* perovskite lanthanum lutetium oxide, neutral Lu vacancy, Lu-rich growth conditions: r2SCAN formation energy without structural relaxation 15.33 eV, change in net magnetic moment 1 μB
* Ga3AlSb4 (Amm2), +2.4% uniaxial strain along [001], other dimensions held: SOGGA softest optical mode frequency at q = 0 (negative if unstable) 41.75 cm⁻¹
* PbTi3O7(001) (P2_1/m)/BP(111)B (F-43m): r2SCAN+rVV10 interface separation energy 1.28 J m⁻², shortest nearest-neighbour distance across the interface 1.36 Å, interface dipole barrier -1.59 eV
* monoclinic ordered CuAlTe1.5Se0.5 (C2), Se vacancy, in the growth limit that most favours this defect: r2SCAN+rVV10 with HSE06 band edges formation energy ΔEf with the Fermi level at the center of the bandgap 2.38 eV
* trigonal MgZn5S5Se (P3m1): SevenNet-l3i5 (machine-learned potential) softest optical mode frequency at q = 0 (negative if unstable) 34.67 cm⁻¹
* rhombohedral CuGePS (R3m): PBEsol formation energy -0.26 eV per atom
* tetragonal Ag5Ga3Te8 (P-4): r2SCAN incompressibility 46 GPa
* orthorhombic SrYMg4Pt2 (Amm2), +1% axial strain in the [100] direction: BEEF-vdW electronic DOS in a window of about ±0.2 eV centered on the Fermi energy 0.580 states/eV per atom
* triclinic BaFe2Nb4O14 (P-1): r2SCAN+U energy above the ground-state hull 147 meV atom⁻¹, calculated density 3.95 g/cc
* orthorhombic Ba2PdF6 (Cmce): r2SCAN C44 24.6 GPa, C55 14.6 GPa, C66 14.7 GPa
* monoclinic Mg6PtZn5 (P2/m): r2SCAN optical reflectivity R at 450 nm 78 %, optical reflectivity R at 550 nm 85 %, optical reflectivity R at 633 nm 85 %, optical reflectivity R at 650 nm 85 %
* orthorhombic CdBeS2 (Pmc2_1): r2SCAN electron Fröhlich coupling constant 0.684, Eb (electron polaron) 31 meV, electron polaron mass 0.30 mₑ, Fröhlich α (holes) 1.25, Eb (hole polaron) 58 meV, hole polaron effective mass 0.97 mₑ
* orthorhombic Sc3NbN4 (Cmmm): HSE06 calculated band gap 0.00 eV
* tetragonal zinc tin phosphide (P-4m2): r2SCAN + spin-orbit coupling (remark: The undoped crystal's own electrons and holes change the coefficient by 10 μV/K or more up to 10¹⁸ per cm³ at 900 K, and the second set's often at heavier doping and lower temperature too. Those values hang on the gap, and on giving electrons and holes the same relaxation time. r2SCAN usually makes a gap too narrow. HSE06 gives these bands a gap of 1.27 eV) Seebeck coefficient at zero doping and 600 K with 1/τ(E) ∝ DOS(E) -662 μV K⁻¹, Seebeck coefficient at zero doping and 900 K with 1/τ(E) ∝ DOS(E) -455 μV K⁻¹
* Sn2SeS3 (Pm): HSE06 + spin-orbit coupling intrinsic conductivity per unit relaxation time (σ/τ) at T = 900 K 0.00030 ×10¹⁸ per Ω m s
* orthorhombic Y5Bi4Sb (Immm): r2SCAN+rVV10 C44 25.7 GPa, C55 65.4 GPa, C66 25.8 GPa
* tetragonal Ga2AlNP2(100) surface (I-4m2), 5.5-Å-thick slab: HISS calculated minimum direct energy gap 1.711 eV
* tetragonal SrC2 (I4/mmm): HSE06+BSE binding energy of the lowest zero-momentum exciton 0.752 eV, 589 nm refractive index with excitonic contributions included 1.998
* tetragonal Cs2PbCl2At2(100) surface (I4/mmm), 5.7-Å-thick slab: r2SCAN surface electron affinity χ 2.18 eV
* ζ-Fe2N-type divanadium carbide(010) surface, top layer V2C, then V2C: r2SCAN mean tensile surface stress (τ11 + τ22)/2 -0.7 N/m
* BaRuIrAs2 (I-4m2): r2SCAN volume 21.6 Å^3/atom
* monolayer PtS2 stacked on monolayer HgI2: r2SCAN+rVV10 with HSE06 band edges (remark: this method failed a lab check: barrier for holes) VBO (HgI2 relative to PtS2) 0.424 eV
* monoclinic ZrSn2Se6 (C2/m): r2SCAN+D3(BJ) calculated density 5.624 g/cc, average nearest-neighbor distance 2.695 Å, a 14.02 Å, cell length b 3.806 Å, cell length c 9.219 Å, cell angle beta (conventional cell) 105.6 deg
* rhombohedral Na6TiCl8 (R-3m): r2SCAN+U shifted to the HSE06 gap refractive index extrapolated to infinite wavelength 1.61, optical dielectric constant 2.60, refractive index at 589 nm 1.63, Abbe's number 44, threshold energy for direct absorption of 1 per micrometer 5.86 eV, calculated E_onset − Eg 2.95 eV
* monoclinic Ba2La2NbAs5 (P2_1/m): r2SCAN volume 32.5 Å^3/atom
* B8 magnesium telluride, +1.5% (11-20) biaxial strain: HISS+SOC calculated minimum direct energy gap 2.871 eV; vs measured: unstrained MgTe (F-43m): band gap 3.5 eV (quoted in the Experimental column of Table 1)
* monoclinic NaCr(SeO4)2 (C2/m): r2SCAN electron DOS effective mass 4.6 mₑ, conduction band effective density of states Nc at 300 K 2.5e+20 cm⁻³, spacing of the two lowest conduction bands in the spin channel of the CBM 0.05 eV, effective hole mass 8.4 mₑ, hole DOS mass mdh 10 mₑ, effective density of states in the valence band at 300 K 7.9e+20 cm⁻³
* orthorhombic Mo3FeB3 (Cmcm): r2SCAN μ0M 0.27 T, spin polarization ratio at the Fermi level -15 %
* monoclinic CsLiInBr3 (P2_1/m): r2SCAN+rVV10 electron DOS effective mass 1.1 mₑ, conduction band effective density of states Nc at 300 K 2.9e+19 cm⁻³, ΔE to next CB 0.58 eV, effective hole mass 8.9 mₑ, hole DOS mass mdh 8.9 mₑ, effective density of states in the valence band at 300 K 6.6e+20 cm⁻³
* orthorhombic Ce2Co3Si5 (Ibam): r2SCAN largest magnetic moment from the spin density integrated over an atomic sphere 0.79 μB
* chalcopyrite BeSiAs2, As vacancy: DD-RSH-CAM (1+/0) charge transition level above the VBM 0.71 eV, (1+/0) charge transition level below the CBM 0.97 eV, (0/1-) charge transition level above the VBM 1.38 eV, (0/1-) charge transition level below the CBM 0.30 eV
* beta-cobalt sulfate(011) surface, top layer O, then a half-occupied layer of Co and O: r2SCAN+U site-projected magnetic moment of the outermost Co atoms 2.51 μB